Pd7Ga3 in C2/m
functional: DFT (r2SCAN)
remark: without LO-TO splitting
maximum zone-center phonon frequency (no LO-TO splitting): 222 1/cm

Ba5TeS4 in P63/mmc
functional: r2SCAN+rVV10
formation energy from the elements: -2.35 eV per atom

rock-salt ZnO, +0.75% biaxial strain in the (110) plane
functional: TASK
calculated direct band gap: 3.767 eV
observed: unstrained ZnO (P63mc): band gap = 3.2 eV (bulk)

Rb₂MgO₂ in Ibam, #72
functional: r2SCAN+rVV10
net magnetization: 0.00 Bohr magnetons per atom

Ca2CuO2Cl2 in I4/mmm
functional: MACE-MPA-0 (machine-learned potential)
formation energy from the elements: -2.17 eV per atom

ZnGaAsS in R3m, #160
functional: G0W0 from r2SCAN (with r2SCAN's spin-orbit coupling added)
calculated lowest direct G₀W₀ quasiparticle gap including SOC: 2.13 eV
calculated Eg,dir − Eg (G0W0+SOC): 0.00 eV

SrAl₂O₄ in C2, #5
functional: DFT (r2SCAN)
Kurtz–Perry effective second-harmonic generation coefficient dKP: 0.35 pm/V
largest nonlinear optical coefficient d with fundamental and second harmonic polarised in the same direction: 0.63 pm/V
Miller's delta: 0.065 pm/V

Cd2Si2SbP3 in C2, (001) surface
functional: r2SCAN+rVV10
VBM depth below vacuum: 4.74 eV

PuRu₃B₂ in P6/mmm, #191
functional: DFT (r2SCAN)
CIELAB lightness L*: 77
CIELAB a*: 1
color parameter b*: 8
metric chroma C*ab: 8

MnPtCuZn in F4̄3m, #216
functional: DFT (r2SCAN)
bare Drude plasma energy: 4.70 eV
lowest bulk plasmon energy: 13.82 eV
plasmonic figure of merit −ε′/ε″ at 633 nm: 0.15
solar-weighted absorptance of an optically thick sample: 37 %
luminous transmittance T_lum for a 10 nm thin film: 21 %
interband ε2 averaged over 800–2500 nm: 39

Ta₃O₆N (010) surface in Cm, #8, against: GaAs
functional: r2SCAN+rVV10
remark: a learned potential puts a cut that couldn't be used 0.17 J/m² lower
surface semi-local DFT ionization potential (IP): 6.96 eV
surface EA (semi-local DFT): 4.58 eV

Ba3NbAs4 in Pnma
functional: r2SCAN+rVV10
electronic DOS at the Fermi energy: 0.13 per eV per atom

Ba₂AuZn₆Ga in C2/m, #12
functional: DFT (r2SCAN)
average QTAIM charge of Ba: 1.22 e
average QTAIM charge of Au: -1.18 e
average QTAIM charge of Zn: -0.12 e
average QTAIM charge of Ga: -0.51 e

Ag₅Zn₂F₁₂ in C2/m, #12
functional: DFT (r2SCAN)
electron effective mass me* along the b direction: 1.2 m0
electron m* at 3° relative to the a axis: 9.7 m0

Hf₄AlSi in I422, #97
functional: DFT (r2SCAN)
ε″ (interband, 3 eV): 16
ε″ (interband, 5 eV): 7.2

Sc₄C₂AsS in P6̄m2, #187
functional: DFT (r2SCAN)
real part of the dielectric function at 633 nm: 8.0
imaginary relative permittivity (2nk) at 633 nm: 10

ScMoN₂ (101̄1) surface in P6₃/mmc, #194
functional: DFT (r2SCAN)
WF: 2.36 eV

Pb(100) [Fm3̄m] deposited on BaB₂Se₆(001) [Cmce]
functional: r2SCAN+rVV10
shortest nearest-neighbour distance across the interface: 3.40 Å
interface dipole potential: -0.283 eV

L12 MnZn₃ (111) surface, top layer MnZn₃, then MnZn₃
functional: DFT (r2SCAN)
surface formation energy: 1.09 J/m²

Ag₆SeSF₂ in P1, #1
functional: DFT (r2SCAN)
elastic modulus c44: 14.4 GPa
elastic modulus c55: 9.7 GPa
elastic modulus c66: 3.0 GPa
elastic modulus c14: -6.4 GPa
elastic modulus c15: -1.1 GPa
elastic modulus c16: 1.8 GPa

orthorhombic Fe3B in Pnma
functional: DFT (r2SCAN)
1D u_rms(Fe) at 0 K: 0.039 Å
1D u_rms(B) at 0 K: 0.058 Å

BeCdGeO₄ in I4̄, #82
functional: DFT (PBEsol)
mean electronic dielectric constant ε∞: 3.688
directionally averaged long-wavelength refractive index: 1.920
birefringence n∥ − n⊥ relative to the optic axis: -0.044

Ca₂Ag₃Sn₄ in Fmmm, #69
functional: DFT (r2SCAN)
minimum Ag–Sn interatomic distance: 2.87 Å
minimum Ca–Sn interatomic distance: 3.29 Å

SrO2 in C2/c, at 7.5 GPa
functional: SCAN+rVV10
mean atomic volume: 12.9 Å³/atom
observed: SrO2 (I4/mmm) at ambient pressure: volume = 13.76 Å³/atom (diffraction)